Crystal & Symmetry & Case & Method & Mean atomic volume [Å³ per atom] & experiment \\
\hline
Ti$_6$RuBi & Pm$\bar{3}$, No. 200 & at 6 GPa & r2SCAN+SOC & 16.3 & - \\
BaVC & P4$_2$/mmc, No. 131 & - & DFT-r2SCAN & 24.0 & - \\
Cr$_2$TiTe$_2$Se$_2$ & P2$_1$/m, No. 11 & 2 + 2 superlattice & DFT-PBEsol & 20.9 & - \\
La$_3$Si$_4$ & Cmcm, No. 63 & - & DFT-r2SCAN & 24.2 & - \\
In$_2$Ga$_{17}$ & R$\bar{3}$m, No. 166 & - & DFT-r2SCAN & 19.4 & - \\
MgRh6Ir & Fm-3m & - & DFT-r2SCAN & 13.9 & - \\
Rb4Y3PuO8 & R-3m & - & r2SCAN+U & 17.5 & - \\
CuICl & P$\bar{1}$, No. 2 & - & r2SCAN+rVV10 & 26.6 & - \\
In$_3$Al$_2$PSb$_4$ & C2, No. 5 & - & DFT-PBEsol & 30.2 & - \\
PtCu5 & P-62m & - & DFT-PBEsol & 12.1 & - \\
Cd$_2$SnPbBi$_4$ & I$\bar{4}$, No. 82 & - & HISS & 38.1 & - \\
MgLu2SiO6 & R-3 & - & r2SCAN+rVV10 & 10.0 & - \\
HgCdTe$_2$ & R3m, No. 160 & - & r2SCAN+rVV10 & 34.7 & - \\
La$_3$Ru & Cmcm, No. 63 & - & DFT-r2SCAN & 31.6 & - \\
LiLuC$_2$O$_6$ & R$\bar{3}$, No. 148 & +1.6% uniaxial strain along [0001] & r2SCAN+D4 & 10.4 & - \\
1T-TiTe2 & P-3m1 & - & HSEsol & 26.2 & volume 26.76 Å³/atom (diffraction) \\